* Be2Cu3O5 in C2, no. 5: r2SCAN+U magnetization M 0.00 μ_B/atom
* GaAuPd2O5 in C2/m, no. 12: r2SCAN+rVV10 magnetization M 0.02 μ_B/atom
* V2MoFe in Fm-3m, on the lattice of V2CrFe: DFT (r2SCAN) magnetization M 0.00 μ_B/atom
* Nb3Tl4NaO14 in R-3m, no. 166: DFT (r2SCAN) magnetization M 0.00 μ_B/atom
* GdF3 in P63/mmc, no. 194: PBEsol+U+SOC magnetization M 1.74 μ_B/atom; vs lab value: GdF3 (Pnma): saturation moment per atom = 1.75 μB (powder, 2 K, VSM magnetometry)
* CoFe in P-3m1, no. 164: DFT (r2SCAN) magnetization M 2.35 μ_B/atom; vs lab value: CoFe (CuZn type, Pm-3m): saturation moment per atom = 2.35 μB (0 K, ordered state)
* Al2CaBr8 in C2/m, no. 12: r2SCAN+rVV10 magnetization M 0.00 μ_B/atom
* C10H12Br2CuN4O2 in P-1: PBEsol+SOC magnetization M 0.03 μ_B/atom
* monoclinic Ga2O3: r2SCAN0 magnetization M 0.00 μ_B/atom
* Al11NiTi4 in P4mm, no. 99: DFT (r2SCAN) magnetization M 0.00 μ_B/atom
* La2Rh4GeP3 in P-4m2: DFT (r2SCAN) magnetization M 0.07 μ_B/atom
* TlReF6 in R-3m: DFT (r2SCAN) magnetization M 0.25 μ_B/atom
* cubic double perovskite NbCrSr2O6: rSCAN (remark: not the ground state) magnetization M 0.30 μ_B/atom
* TaScGe in P4/nmm, no. 129: DFT (r2SCAN) magnetization M 0.19 μ_B/atom
* Mo2MgO4 in F-43m, no. 216: hybrid DFT (HSE06) magnetization M 0.00 μ_B/atom
* ScNiAc2O6 in C2/m, no. 12: r2SCAN+U magnetization M 0.00 μ_B/atom